Simulation summary

Ba2YInSe5 in Cmc21 | vdW-DF-cx | atomic volume: 29.0 Å^3/atom; vs experiment: volume 29.37 Å³/atom (153 K, diffraction)
CdCl2(0001) (R-3m) on a MgSiAs2(110) (I-42d) substrate | r2SCAN+rVV10 | work of separation per unit area: 0.160 J/m2 | shortest interfacial contact distance: 3.44 angstrom | interface dipole (ID): -0.189 eV
Ba2Sr3As4 in P21/c, As vacancy, site 4e at 0.0 0.11 0.61, in the growth that favours it most | r2SCAN+rVV10 with HSE06 band edges (remark: further charges may be stable) | formation energy for EF in the middle of the band gap: 0.63 eV
Sm2ThS5 in Pnma | r2SCAN (remark: 4f levels left out) | hull distance: 9 meV atom⁻¹ | theoretical density: 6.23 g/cc
BaSrSnGe in Amm2 | PBEsol | lowest Γ-point phonon frequency excluding acoustic modes (imaginary reported as negative): 65.60 cm-1 | dimensionless electron–phonon coupling λel-ph: 0.234 | electron mean free path (EMFP) at room temperature: 8.198 nm
pyrite-type CdSe2, temperature: 300 | Boltzmann equation in r2SCAN+rVV10 | directionally averaged lattice thermal conductivity κL at room temperature from the r2SCAN phonon BTE: 1.69 W/(m·K) | 300 K lattice thermal conductivity (LTC) in the lowest-κ direction from r2SCAN Boltzmann transport calculations: 1.69 W/(m·K) | ratio of maximum to minimum directional lattice thermal conductivity at room temperature from the Boltzmann transport equation with the r2SCAN functional: 1.00 | r2SCAN BTE mode-averaged phonon linewidth normalized by frequency at room temperature: 4.31 % | fraction of the phonon thermal conductivity carried by interband tunneling at room temperature (r2SCAN BTE): 13.14 %
FePd2Pt2 in I4/mmm | r2SCAN | relative change in magnetic moment per unit volumetric strain, (dM/M)/(dV/V): 0.40 | modulus of hydrostatic compression: 209 GPa
La4Ni2In5 in No. 10 | r2SCAN | orbital-resolved DOS at EF for La 5d (eV⁻¹ per La atom): 0.90 | orbital-resolved DOS at EF for La 4f (eV⁻¹ per La atom): 0.10 | orbital-resolved DOS at EF for Ni 3d (eV⁻¹ per Ni atom): 0.29 | orbital-resolved DOS at EF for In 5s (eV⁻¹ per In atom): 0.044 | orbital-resolved DOS at EF for In 5p (eV⁻¹ per In atom): 0.49
Mg7Al22O40 in No. 8 | r2SCAN | hull distance: 41 meV atom⁻¹ | cohesive energy (E_coh): 6.19 eV per atom | theoretical density: 3.61 g/cc
NiPtSi2 in P21/m | linear response in r2SCAN | electron-phonon mass enhancement parameter λ at the r2SCAN level: 0.43
HgCdSTe in R3m | r2SCAN | formation energy from the elements: -0.40 eV per atom
CoNiRu6 in No. 65 | PET-OMat-S (machine-learned potential) | formation energy from the elements: 0.46 eV per atom
BaMg9Ga3 in C2/m | r2SCAN | elastic modulus c46: 0.8 GPa
β-zirconium monosilicide, 300 K | r2SCAN | percentage ratio of third-order to harmonic forces under classical thermal sampling: 12 | four-phonon share of heat-carrying phonon scattering in per cent: 2 | 100 × κC/(κP + κC): 0.00
Hf2PtP in No. 11 | r2SCAN (remark: metallic, and in good metals electrons carry most of the heat) | B/G: 2.08 | speed of sound (longitudinal): 4.66 km/s | transverse speed of sound: 2.53 km/s | average speed of sound: 2.82 km/s | θD: 322 K | minimum lattice thermal conductivity κ_min: 0.79 W/(m·K)
NbNiCuAl in F-43m | r2SCAN | formation energy from the elements: -0.30 eV per atom
PtCu2Zn5 in No. 139 | r2SCAN | unscreened intraband plasma energy: 7.76 eV | unscreened plasma energy (minimum over polarisation directions): 7.15 eV | lowest plasmon energy ħω_pl: 14.13 eV | LSPR quality factor −ε′/ε″ (λ = 633 nm): 1.2 | solar absorptance αs (opaque): 23 % | VLT (10 nm film): 35 %
BaAgSF in No. 129, F vacancy | the study of a defect in DD-RSH-CAM (with r2SCAN's lattice and size correction) | distance of the deepest charge transition level from the closer band edge, calculated with DD-RSH-CAM: 0.33 eV | DD-RSH-CAM depth of the anion-vacancy donor level below the CBM: 0.33 eV
Y4GaS2 in No. 63 | r2SCAN | average Y Bader charge: 1.49 e | average Ga Bader charge: -2.25 e | average S Bader charge: -1.78 e
Ca3In2O6 in No. 26, substitutional Cu on the In site | the study of a defect (r2SCAN, against HSE06's band edges) | formation energy of the defect with the Fermi level at mid-gap, under growth conditions that favour it: 1.05 eV
ScPtCuZn in No. 216 | WC (remark: doubtful: it includes the strain energy of another functional's geometry) | formation energy from the elements: -0.62 eV per atom
DyCuGe in No. 186 | r2SCAN | Eliashberg coupling constant λ: 0.14 | partial λ of the lowest three phonon branches relative to λ_tot: 23 % | superconducting transition temperature neglecting 4f magnetic moments: 0.00 K | Tc (anisotropic gap, no 4f moments): 0.00 K | Sommerfeld constant γ including the electron-phonon factor (1 + λ): 1.2 mJ/(K² mol of formula units) | total DOS at the Fermi level (both spins): 0.15 per eV per atom
Tl5PaTe5 in No. 12 | r2SCAN+rVV10 | main component Vzz of the EFG tensor at Pa: 31.5 ×10²¹ V/m² | Pa quadrupolar asymmetry parameter ηQ: 0.25
Co6CuP4 in No. 187 | r2SCAN | G-modulus: 98.8 GPa | modulus of elasticity in tension: 259 GPa | Poisson's ratio: 0.31 | theoretical density: 7.51 g/cc | modulus of hydrostatic compression: 226 GPa | universal elastic anisotropy index: 0.09